[VASP (PBEsol with hybrid band edges)] GaSb, doped with 10^20.4 cm⁻³ Mg and 10^15 cm⁻³ O, grown at 475 °C with anion share 0.9: decimal logarithm of the hole number density per cubic centimetre = 19.75, base-10 logarithm of the compensating charge per cubic centimeter = 19.82, dopant chemical potential relative to saturation = 1.36 eV
[r2SCAN+U] Ba8Co8O23 (Cm): ΔHf = -2.0 eV/atom
[r2SCAN] Pt5AuO8 (No. 115): ρ_calc = 12.18 g/cc, E_hull (compound itself excluded from the hull) = 69 meV atom⁻¹, E_coh per atom = 4.38 eV/atom, DOS at the Fermi level = 0.52 per eV per atom
[PBE] Ag2Se (No. 214): cell volume per atom = 115 Å³ per atom [measured: Ag2Se (P212121): volume = 19.86 Å³/atom (290 K, diffraction)]
[r2SCAN+rVV10] Eu2CuZnSn2 (No. 156): elastic shear modulus = 34 GPa, E = 84 GPa
[PET-OMat-S+D3(BJ) (machine-learned potential)] Zn2PBr (No. 160), nanosheet, 3 layers: cleavage energy Ecl = 0.3 J/m²
[HSE06@PBE] matlockite-type BaFCl, at 1.5 GPa: computed electronic band gap = 6.8 eV
[r2SCAN, static, by perturbation theory] BaBeSn2S6 (No. 1): zero-frequency second-order non-linear optical coefficient d of the powder = 18.72 pm/V, maximum co-polarised NLO coefficient d in the static limit = 32.21 pm/V
[r2SCAN] BaNi2Al9 (No. 191): magnetic moment = 0.0 Bohr magnetons per atom
[r2SCAN] W4IrB4 (No. 12): magnetic moment = 0.0 Bohr magnetons per atom
[r2SCAN] Ce2In5Bi (I4/mmm): ρ_calc = 8.19 g/cc, E_hull (compound itself excluded from the hull) = 10 meV atom⁻¹, E_coh per atom = 3.33 eV/atom, DOS at the Fermi level = 0.71 per eV per atom
[rev-vdW-DF2] Rb2(N3)I (No. 127): ρ_calc = 3.63 g/cc, E_hull (compound itself excluded from the hull) = -7 meV atom⁻¹